{"formula": "Ba2SrAg", "sg": "Pnma", "case": "(100) surface, 8.5 Å film", "xc": "GGA-PBEsol", "surface energy [J/m2]": 0.4}
{"formula": "Ga2Ni6Nd3", "sg": "#229", "xc": "r²SCAN", "electrons per atom (filled shells, Ga 4p)": 2.4, "band centre from the Fermi level (filled shells, Ga 4p) [eV]": -3.04}
{"formula": "CrSO4", "sg": "#63", "xc": "r2SCAN+U shifted to the HSE06 gap", "onset of direct absorption at 1 per μm [eV]": 3.15, "computed onset above band gap [eV]": 0.21, "onset of direct absorption at 10 per μm [eV]": 4.02, "direct absorption at 589 nm [per μm]": 0.00, "efficiency of an ideal solar cell 0.5 μm thick by direct absorption [%]": 3.3}
{"formula": "Cs2H2F3Cl", "sg": "#42", "xc": "r²SCAN", "formation energy [eV/atom]": -2.2}
{"formula": "InZn2", "sg": "#227", "xc": "r²SCAN", "nearest neighbours (Zn–Zn) [Å]": 2.68, "nearest neighbours (Zn–In) [Å]": 3.14}
{"formula": "AuPd2Te6", "sg": "#162", "xc": "PET-OMAD-S (machine-learned potential)", "lowest optical phonon at the zone centre (negative if imaginary) [cm⁻¹]": 44.85}
{"formula": "Pt2V", "sg": "#139", "xc": "RPA@r2SCAN", "formation energy [eV/atom]": -0.5, "experimental value": "Pt2V (Immm): formation enthalpy -111.6 kJ/mol (direct synthesis calorimetry at 1473 K)"}
{"formula": "ZnAuLaSb2", "sg": "#156", "xc": "GGA-PBEsol", "remark": "without LO-TO splitting", "highest zone-center phonon frequency [cm-1]": 180}